Simulation summary

O5 Rb4 W1 [Cm, No. 8]
functional: r²SCAN, of the electrons alone, at long wavelengths
refractive index: 1.646
Δn: 0.097

Cu2 F6 K1 [I41md, No. 109]
functional: r²SCAN
E_form: -2.09 eV atom⁻¹

LiAuF4 [P42/m]
functional: r²SCAN
calculated direct gap Eg^dir: 3.13 eV

CsH (caesium hydride) [I41/amd, No. 141]
functional: r²SCAN
crystallographic density Dx: 3.48 g/cm³
energy relative to competing phases: 111 meV/atom
cohesion energy: 1.66 eV atom⁻¹
expt.: CsH (Fm-3m): density 3410 kg/m³ (298 K), cohesive energy 1.78 eV per atom

wurtzite aluminum monophosphide
functional: DD-r²SCANH
calculated band gap Eg: 2.97 eV
expt.: AlP (F-43m): band gap 2.5 eV (4 K, excitonic edge of the indirect gap)

Cu1 Ge2 Ni1 Th1 (1 0 3) [I-4m2, No. 119]
functional: RPBE
E_ads(H) from RPBE: 0.05 eV
ΔE_ads(CH3) at the RPBE level: 0.96 eV
difference in adsorption energy (H minus CH3) calculated with the RPBE functional: -0.90 eV

Cu3 Ga8 Pt1 [P4/mmm, No. 123]
functional: LDA
magnetic moment: 0.00 μB/atom

TaNb2C3 [P-3m1]
functional: PBEsol
E_form: -0.65 eV atom⁻¹